First-principles data

Calculations on HfMoSn4 (space group I4/mcm) with DFT-r2SCAN yield an energy above the ground-state hull of 27 meV per atom, an E_coh per atom of 4.28 eV/atom, a DOS at E_F of 0.17 per eV per atom, a bare electronic specific heat coefficient γ of 2.40 mJ/(mol K²), a ρ of 9.15 g/cc and an E_form (SOC) of -0.104 eV/atom. With DFT-r2SCAN, we obtain for diniobium carbide (Nb₂C) (space group #164) a vib. entropy (50 K) of 2.4 J/(mol K), a vib. entropy (100 K) of 13.5 J/(mol K), a vib. entropy (200 K) of 39.6 J/(mol K), a vib. entropy (298 K) of 61.2 J/(mol K), a vib. entropy (600 K) of 106.8 J/(mol K) and a vib. entropy (1000 K) of 143.4 J/(mol K). In the lab, Nb2C (Co2N type) shows a standard entropy of 15.3 cal/(mol K) (298 K). Calculations on Nb₅Ni₄P₄ (space group #87) with DFT-r2SCAN yield an energy above the ground-state hull of 0.0 meV per atom, an E_coh per atom of 5.87 eV/atom, a DOS at E_F of 0.41 per eV per atom, a bare electronic specific heat coefficient γ of 12.7 mJ/(mol K²) and a ρ of 7.90 g/cc. With r²SCAN, harmonic, we obtain for Sc₂Cu₅Ga₃ (space group #166) an upper bound over lower bound of the lowest forbidden phonon frequency range (DFT-r2SCAN, 1 if there is none) of 1, a r2SCAN zero-point vibrational energy of 29.6 meV per atom and a harmonic vibrational entropy at 298 K from r2SCAN of 346 J/(mol K). With DFT-r2SCAN, we obtain for ScZr₂N₃ (space group #71) an energy above the ground-state hull of 2 meV per atom, an E_coh per atom of 7.01 eV/atom, a DOS at E_F of 0.26 per eV per atom, a bare electronic specific heat coefficient γ of 3.60 mJ/(mol K²) and a ρ of 6.31 g/cc. Calculations on MnReAl (space group I4mm) with PBEsol+DMFT yield a linear specific heat coefficient γ of 6.045 mJ/(mol K²). Calculations on Hf₂Mn₇ (space group #12) with DFT-r2SCAN yield an energy above the ground-state hull of 58 meV per atom, an E_coh per atom of 3.99 eV/atom, a DOS at E_F of 0.82 per eV per atom, a bare electronic specific heat coefficient γ of 17.37 mJ/(mol K²), a ρ of 9.06 g/cc and an E_form (SOC) of -0.072 eV/atom. Calculations on Sr₂AuIn (space group #11) with DFT-r2SCAN yield an energy above the ground-state hull of 68 meV per atom, an E_coh per atom of 2.98 eV/atom, a DOS at E_F of 0.67 per eV per atom, a bare electronic specific heat coefficient γ of 6.28 mJ/(mol K²), a ρ of 6.12 g/cc and an E_form (SOC) of -0.630 eV/atom. Calculations on SnMoO₂ (space group #13) with r²SCAN+U+rVV10 yield a specific heat (300 K) of 0.339 J/(g K) and an electronic part of the specific heat of 0.4 J/(mol K). Calculations on CuSb (space group #194) with r²SCAN, quasi-harmonic to first order, at constant pressure, with the electrons' part, if any yield a heat capacity at constant pressure at 300 K (r2SCAN) of 50.8 J/(mol K). With DFT-r2SCAN, we obtain for calcium ferrite-type strontium indate (SrIn2O4) a 300 K volume of 13.45 Å³ per atom, a density ρ at T = 300 K of 6.73 g/cc, a bulk modulus without zero-point or thermal effects of 146 GPa, a bulk modulus at 0 K of 142 GPa, a bulk modulus at 300 K of 139 GPa and a constant-pressure heat capacity at 300 K of 147.0 J/(mol K). Experiment gives it a volume of 13.10 Å³/atom (diffraction). With PBEsol+DMFT, we obtain for InRhCo₂C (space group #123) (at the lattice parameters of MgRhCo₂C) a linear specific heat coefficient γ of 8.080 mJ/(mol K²). Calculations on La3YMg (space group C2/m) with DFT-r2SCAN yield an energy above the ground-state hull of 46 meV per atom, an E_coh per atom of 3.54 eV/atom, a DOS at E_F of 1.09 per eV per atom, a bare electronic specific heat coefficient γ of 12.80 mJ/(mol K²) and a ρ of 5.10 g/cc. With DFT-r2SCAN, we obtain for Y2ZnSe (space group Cmcm) an energy above the ground-state hull of 0.0 meV per atom, an E_coh per atom of 4.29 eV/atom, a DOS at E_F of 0.64 per eV per atom, a bare electronic specific heat coefficient γ of 6.04 mJ/(mol K²) and a ρ of 5.61 g/cc. Calculations on NaAcPo₂ (space group #166) with r²SCAN+rVV10 yield a heat capacity C_v at 50 K of 64.8 J/(mol K), a heat capacity C_v at 100 K of 88.4 J/(mol K), a heat capacity C_v at 200 K of 96.8 J/(mol K), a heat capacity C_v at 298 K of 98.4 J/(mol K), a heat capacity C_v at 600 K of 99.6 J/(mol K) and a heat capacity C_v at 1000 K of 99.6 J/(mol K). With DFT-r2SCAN, we obtain for EuPd(IO3)4 (space group P1) an energy above the ground-state hull of 45 meV per atom, an E_coh per atom of 3.24 eV/atom, a DOS at E_F of 0.41 per eV per atom, a bare electronic specific heat coefficient γ of 17.6 mJ/(mol K²) and a ρ of 5.53 g/cc. Calculations on Sc₅SbTe₄ (space group #87) with r²SCAN+rVV10 yield an energy above the ground-state hull of 53 meV per atom, an E_coh per atom of 4.67 eV/atom, a DOS at E_F of 0.68 per eV per atom, a bare electronic specific heat coefficient γ of 16.1 mJ/(mol K²), a ρ of 5.65 g/cc and an E_form (SOC) of -1.271 eV/atom. With DFT-r2SCAN, we obtain for Ca₂Pd₁₂As₇ (space group #147) an energy above the ground-state hull of 0.0 meV per atom, an E_coh per atom of 4.10 eV/atom, a DOS at E_F of 0.55 per eV per atom, a bare electronic specific heat coefficient γ of 27.3 mJ/(mol K²) and a ρ of 8.75 g/cc. With PET-OMAD-S (machine-learned potential), we obtain for TiIrGe (space group #216) a mean linear expansion coefficient α at 300 K of 8.430 ×10⁻⁶ K⁻¹, an average Grüneisen parameter at 300 K of 1.812, a heat capacity C_p at 300 K of 71.52 J/(mol K) and an entropy (298.15 K) of 102.42 J/(mol K). With r²SCAN, harmonic, at constant volume, we obtain for Ag₂MgGeO₄ (space group #82) a constant-volume heat capacity at 298 K (r2SCAN, harmonic approximation) of 157.6 J/(mol K). Calculations on Sr₃Pd₇In₂ (space group #166) with DFT-r2SCAN yield an energy above the ground-state hull of 31 meV per atom, an E_coh per atom of 3.90 eV/atom, a DOS at E_F of 0.40 per eV per atom, a bare electronic specific heat coefficient γ of 11.3 mJ/(mol K²) and a ρ of 8.25 g/cc. Calculations on rock-salt indium phosphide (InP) (space group #225) with DFT-r2SCAN yield a mean linear expansion coefficient α at 300 K of 19.92 ×10⁻⁶ K⁻¹, an average Grüneisen parameter at 300 K of 2.606, a heat capacity C_p at 300 K of 50.58 J/(mol K) and an entropy (298.15 K) of 75.10 J/(mol K). In experiments on InP (F-43m), the Grüneisen parameter is 0.6 (high-temperature value, thermal expansion) and the standard entropy is 59.8 J/(mol K) (298 K). In experiments on InP (cubic, F-43m), the heat capacity is 45.44 J/(mol K). In experiments on InP (zincblende, F-43m), the linear thermal expansion coefficient is 4.5 10⁻⁶/K (298 K). Calculations on CuScS₂ (space group #156) (temperature: 300) with self-consistent phonons (a learned potential corrected by r²SCAN, on DFT's structure as the potential relaxed it when warm) yield a vibrational free energy at 300 K from SCPH with an r2SCAN-corrected potential of -4.9 meV per atom, a lattice vibrational entropy at T = 300 K (SCPH, ML force field corrected to r2SCAN) of 115.6 J/(mol K), a lowest temperature of dynamical stability from SCPH with an r2SCAN-corrected MLIP of 0.0 K and an anharmonicity measure σ^A at 300 K without zero-point motion (SCPH, r2SCAN-corrected potential) of 0.29. Calculations on ordered MgHf₀.₅Ti₀.₅Rh₂ (space group #123) with DFT-r2SCAN yield an energy above the ground-state hull of 11 meV per atom, an E_coh per atom of 5.39 eV/atom, a DOS at E_F of 0.18 per eV per atom, a bare electronic specific heat coefficient γ of 1.68 mJ/(mol K²), a ρ of 9.40 g/cc and an E_form (SOC) of -0.861 eV/atom. Calculations on TaNb₂N₃ (space group #157) with PBEsol+DMFT yield a linear specific heat coefficient γ of 3.720 mJ/(mol K²). Calculations on Ti₂Cu₃ (space group #129) (strained +1.12% in shear between [100] and [001]) with PBEsol+DMFT yield a linear specific heat coefficient γ of 12.340 mJ/(mol K²). Calculations on NiRh₂S₄ (space group #74) with DFT-r2SCAN yield an energy above the ground-state hull of 79 meV per atom, an E_coh per atom of 4.42 eV/atom, a DOS at E_F of 0.47 per eV per atom, a bare electronic specific heat coefficient γ of 7.84 mJ/(mol K²) and a ρ of 5.76 g/cc. Calculations on Pd₄Pt₃Cu₂ (space group #12) with DFT-r2SCAN yield an energy above the ground-state hull of 13 meV per atom, an E_coh per atom of 4.67 eV/atom, a DOS at E_F of 1.02 per eV per atom, a bare electronic specific heat coefficient γ of 21.78 mJ/(mol K²), a ρ of 14.66 g/cc and an E_form (SOC) of -0.087 eV/atom. With DFT-r2SCAN, we obtain for ordered CaMg₀.₅Zn₁.₅Si₂ (space group #115) an energy above the ground-state hull of 64 meV per atom, an E_coh per atom of 3.20 eV/atom, a DOS at E_F of 0.19 per eV per atom, a bare electronic specific heat coefficient γ of 2.25 mJ/(mol K²) and a ρ of 3.67 g/cc. Calculations on hexagonal delafossite silver ferrite (AgFeO2) with r²SCAN+U yield a heat capacity C_v at 50 K of 17.2 J/(mol K), a heat capacity C_v at 100 K of 37.6 J/(mol K), a heat capacity C_v at 200 K of 66.4 J/(mol K), a heat capacity C_v at 298 K of 80.8 J/(mol K), a heat capacity C_v at 600 K of 94.4 J/(mol K) and a heat capacity C_v at 1000 K of 97.6 J/(mol K). Calculations on Hf2Ni2Rh4C (space group I4/mmm) with DFT-r2SCAN yield an energy above the ground-state hull of 0.0 meV per atom, an E_coh per atom of 6.38 eV/atom, a DOS at E_F of 0.02 per eV per atom, a bare electronic specific heat coefficient γ of 0.54 mJ/(mol K²), a ρ of 12.39 g/cc and an E_form (SOC) of -0.668 eV/atom. Calculations on ordered Zr₀.₅Ti₁.₅Se₃ (space group #148) with DFT-r2SCAN yield an energy above the ground-state hull of 35 meV per atom, an E_coh per atom of 4.88 eV/atom, a DOS at E_F of 0.43 per eV per atom, a bare electronic specific heat coefficient γ of 5.05 mJ/(mol K²) and a ρ of 5.38 g/cc.